Calculated properties

compound; symmetry; system; method; remark; result; experimental value
orthorhombic La3Pt4As4; #71; -; r2SCAN; -; "reflectivity for light of wavelength 450 nm 39 %; reflectivity for light of wavelength 550 nm 41 %; reflectivity for light of wavelength 633 nm 44 %; reflectivity for light of wavelength 650 nm 44 %"; -
Cu3Au-type Zr3In; -; (1 0 0) surface, terminated by ZrIn over 2 Zr and, on the other side, terminated by 2 Zr over ZrIn; r2SCAN; -; "average surface energy of the two slab faces 1.71 J/m²; azimuthally averaged mean surface stress (tensile > 0) 2.2 N/m"; -
tetragonal TiTa2Cr; #123; -; MACE-MPA-0 (machine-learned potential); without LO-TO splitting; highest Γ-point phonon frequency 217 cm-1; -
orthorhombic La2IrCuGe4; #38; -; r2SCAN; -; "EFG V_zz (Cu) -0.43 ×10²¹ V/m²; η_Q(Cu) 0.60; modulus of the copper nuclear quadrupole coupling e²Qq/h 2.31 MHz; maximum copper nuclear quadrupole resonance (NQR) frequency 1.22 MHz"; -
HfZr3Si2; Fmm2; -; r2SCAN; -; "reflectivity for light of wavelength 450 nm 49 %; reflectivity for light of wavelength 550 nm 50 %; reflectivity for light of wavelength 633 nm 52 %; reflectivity for light of wavelength 650 nm 52 %"; -
Pa3Ni4Si4; Immm; -; r2SCAN; -; "per-atom electron population of the occupied Pa(6d) states 3.4; mean energy of the filled protactinium 6d states measured from the Fermi level -3.02 eV; per-atom electron population of the occupied Pa(5f) states 1.5; mean energy of the filled protactinium 5f states measured from the Fermi level -1.43 eV; per-atom electron population of the occupied Ni(3d) states 8.8; mean energy of the filled nickel 3d states measured from the Fermi level -2.58 eV"; -
hexagonal ScRuAs; #189; -; r2SCAN; metallic, and in good metals electrons carry most of the heat; "Pugh ratio (K/G) 1.88; speed of sound (longitudinal) 6.16 km/s; v_t 3.44 km/s; mean sound velocity v_m 3.83 km/s; θ_D 451 K; theoretical minimum κ_L 1.1 W/mK"; -
tetragonal Ta4Co5As5; #82; -; r2SCAN; -; "Pugh ratio (K/G) 1.97; speed of sound (longitudinal) 5.33 km/s; v_t 2.93 km/s; mean sound velocity v_m 3.27 km/s; θ_D 388 K; theoretical minimum κ_L 0.99 W/mK"; -
BaSrZnN2; I4mm; -; r2SCAN; -; "valence-band hole effective mass within the ab plane 0.70 m0; effective mass of holes in the c direction 5.2 m0"; -
ZrPdIn5; P4/mmm; -; r2SCAN; -; "per-atom electron population of the occupied In(5p) states 2.0; mean energy of the filled indium 5p states measured from the Fermi level -3.83 eV"; -
trigonal CsKNa2Te2; #164; (10-10) surface, t_film = 13.9 Å; PBEsol; -; surface energy per unit area 0.49 J/m²; -
monoclinic C28H22O2S4; #14; -; r²SCAN+D3(BJ); -; "unit-cell parameter a 10.65 angstrom; unit cell dimension c 20.62 angstrom; ρ 1.458 g/cm³; nearest-neighbor distance averaged over all atoms 1.192 angstrom; β (conventional cell) 98.67 deg; min. H–1NN distance 1.078 angstrom"; a = 10.771, b = 5.514, c = 20.877 Å (single crystal, 293 K, single-crystal X-ray diffraction, on the paper's own axes)